DFT results

According to PBEsol, ScCuS2 (P3m1) (-0.8% uniaxial strain along [0001]) has a mean transverse normal strain of 0.216 %.

At the HSE06 level, orthorhombic PbLiBr3 (No. 62) shows a calculated band gap of 3.96 eV.

According to r2SCAN, cubic Be2B (No. 225) (lattice fixed to that of Be2C) has a calculated band gap of 0.00 eV.

According to r2SCAN+rVV10, InTeF7 (P-1) has a volume of 15.4 Å³ per atom.

At the r2SCAN level, rhombohedral In3HoTe4 (No. 166) (remark: 4f moments left out) shows a total magnetic moment per atom of 0.00 μ_B/atom.

At the r2SCAN level, trigonal ZnLaGeI (No. 164) shows a high-frequency dielectric constant of 10.57.

According to PBE, hexagonal MnScGe (No. 189) has a volume of 16.4 Å³ per atom.

At the PBEsol level, Mo substituting for Ti (site 2 of 2) in LiTi2O4 (Imm2) (1 in 10) (remark: doubtful) shows a largest on-site spin moment of 0.569 μB.

At the r2SCAN level, CuMgS4 (P21/c) shows a planar-surface αs of 69 %, a localized surface plasmon resonance quality factor −ε1/ε2 at 633 nm of 0.00, a 633 nm reflectivity of 9 %, a visible light transmission (VLT) at 10 nm film thickness of 86 %, a reflectance contrast between polarisations at 633 nm of 4 points and a second-largest principal plasma energy ħω_p as a fraction of the largest of 0.82.

According to G0W0 with spin-orbit coupling, KGeIO6 (P312) has a calculated band gap of 5.71 eV.

According to HSE06@PBE, PF5 (P63/mmc) (+6.75% shear strain between [1-100] and [0001]) has a calculated minimum direct band gap of 10.09 eV.

According to r2SCAN, tetragonal ScNaTe2 (No. 141) has a high-frequency dielectric constant of 9.12, a minimum optical vibrational frequency of 46 cm^-1, a maximum zone-center phonon frequency with LO-TO splitting of 256 cm^-1, a maximum principal refractive index n_max of 3.05 and a largest principal Born effective charge of Sc of 4.75 e.

According to HSE06, orthorhombic Ge2ON2 (No. 36) has a calculated Eg (direct) of 4.56 eV.

According to r2SCAN, monoclinic ZnBa2TeO6 (No. 12) has a high-frequency dielectric constant of 3.96, a frequency of the softest optical mode at the Brillouin-zone center of 46 cm^-1 and a maximum zone-center phonon frequency with LO-TO splitting of 743 cm^-1.

At the the Bethe-Salpeter equation (on r2SCAN's bands) level, Na32O15 (Im-3m) (gap: G0W0) shows an Eb^BSE (lowest singlet exciton) of 0.474 eV, a total oscillator strength density of the lowest-lying bright exciton of 2.39 per nm³, an oscillator strength of the first bright exciton along its strongest polarization direction of 2.4 per nm³ and a singlet–triplet exchange splitting of the lowest exciton of 312.5 meV.

According to r2SCAN+rVV10, trigonal Tl2B3N3S (No. 150) has a ΔHf of -1.04 eV/atom.

At the PBEsol level, SbAl3As4 (P-43m) (remark: without LO-TO splitting) shows a highest phonon wavenumber at q = 0 (without LO–TO splitting) of 332 cm^-1.

At the r2SCAN+rVV10 level, Mn(CN)2 (C2/m) shows a mass density of 2.48 g cm⁻³, a signed distance to the hull of all other phases (positive above) of 569 meV per atom and an E_coh per atom of 5.40 eV/atom.

At the PBEsol level, cubic ordered Ba0.25Sr0.75 (No. 225) shows a mass density of 3.135 g cm⁻³, an average nearest-neighbor distance of 4.099 Å, a unit-cell edge length a of 9.465 Å, a mean nearest-neighbour (NN) distance of barium for a coordination number of 8 of 4.099 Å and a mean nearest-neighbour (NN) distance of strontium for a coordination number of 8 of 4.099 Å.

At the AM05+U level, CdZn2S3 (P3m1) shows a calculated minimum direct band gap of 1.766 eV.

According to r2SCAN, tetragonal HfSiC2 (No. 115) ((001) biaxial strain, ε = +2%) has a volume of 13.3 Å³ per atom.

At the r2SCAN level, CaCN2 (R-3m) shows a calculated band gap of 3.99 eV.

According to HSE06 defect energies in mass-action equilibrium, CuScO2 grown in a hydrogen ambient (10^−0.5 bar, 500 °C, anion share 1, Cu share 0.5) with Mg at a doping level of 10^20.2 cm⁻³ and given a post-growth anneal at 250 °C (remark: hydrogen from H2 or its compound with the anion, whichever gives it the lower chemical potential) has a log10 of the solubility limit in cm⁻³ of 18.37 and a dopant supersaturation of 0.507 eV.

At the r2SCAN level, rhombohedral ScAcSe2 (No. 160) shows a volume of 26.0 Å³ per atom.

At the PET-OMAD-S (machine-learned potential) level, beta-SrCN2 ((0001) biaxial strain, ε = +0.8%) shows a volume of 17.0 Å³ per atom. Measurements on unstrained SrCN2 (R-3m) find a volume of 17.12 Å³/atom (293 K, diffraction).

According to r2SCAN, orthorhombic CaLiSb (No. 62) has an electron DOS mass of 0.83 m₀, a minimum directional electron effective mass of 0.23 m₀, a maximum directional electron effective mass of 1.06 m₀, an interband spacing to the next-higher band at the electron band edge of 0.59 eV, a hole DOS mass of 0.35 m₀ and a smallest principal effective mass of holes of 0.15 m₀.

At the r2SCAN+rVV10 level, elpasolite YLiCs2Cl6 shows a centroid of the occupied Cs p-projected density of states of -5.73 eV.

According to r2SCAN, orthorhombic Rh3GdSi2 (No. 74) has a ΔHf of -1.11 eV/atom.

According to PBEsol, cubic AuCs (No. 221) (-2.4% uniaxial strain parallel to [001]) has a calculated band gap of 0.73 eV. Experiment gives unstrained AuCs (Pm-3m) an optical gap of 2.6 eV (optical absorption).

According to PET-MAD-S 1.6 (machine-learned potential), rock-salt ZrC (No. 225) has a polycrystalline longitudinal sound velocity of 8.010 km s⁻¹, a polycrystalline transverse sound velocity of 4.887 km s⁻¹ and a θD from the mean sound velocity of 680.4 K. When it is measured, the longitudinal speed of sound is 8.24 km/s (298 K) and the Debye temperature is 649 K (NaCl type, calorimetric).

According to rev-vdW-DF2, tetragonal SnNa (No. 123) has a volume of 27.0 Å³ per atom. Experimentally, SnNa (I41/acd) has a volume of 29.85 Å³/atom (295 K, diffraction).

At the PBEsol level, zinc-blende GaAs (No. 216) ((001) biaxial strain, ε = -4.5%) shows a bulk modulus B of 87 GPa. Measurements on unstrained GaAs (F-43m) find a bulk modulus of 75.4 GPa (298 K, adiabatic).